Calculated properties

| Compound | Space group | System | experimental value | Method | Result |
|---|---|---|---|---|---|
| CrB-type ScSi | - | - | a = 3.988, b = 9.882, c = 3.659 Å (powder, experimental cell quoted from ICSD 42946, on the paper's own axes), density = 3.36 g/cm³ (CrB type) | r²SCAN | length of lattice vector a 3.995 Å; cell length b 9.892 Å; c 3.661 Å; density ρ 3.354 g/cm3; avg. NN distance r_NN 2.600 Å |
| NaBiTi2O6 | R3 | -1.2% biaxial strain in the (0001) plane | unstrained Na0.5Bi0.5TiO3 (alloy, rhombohedral perovskite, R3c): density = 6.01 g/cm³ (ceramic, X-ray density, powder XRD Rietveld) | r²SCAN | length of lattice vector a 5.399 Å; c 13.73 Å; density ρ 6.089 g/cm3; avg. NN distance r_NN 1.965 Å; d_min(Bi–first shell) 2.320 Å; longest center-to-vertex distance in the Bi coordination polyhedron 2.415 Å |
| BaCu2O2 | I41/amd | biaxially strained by +3% in the (001) plane | unstrained BaCu2O2 (I41/amd): a = 5.722, c = 10.064 Å (diffraction) | r²SCAN | length of lattice vector a 5.897 Å; density ρ 5.768 g/cm3; avg. NN distance r_NN 1.985 Å; longest center-to-vertex distance in the Ba coordination polyhedron 2.952 Å; (001) out-of-plane strain -2.427 % |
| HfTiPd2W2 | Imm2 | - | - | r²SCAN | length of lattice vector a 5.046 Å; cell length b 5.205 Å; c 7.778 Å; density ρ 13.12 g/cm3; avg. NN distance r_NN 2.683 Å; d_min(Hf–first shell) 3.012 Å |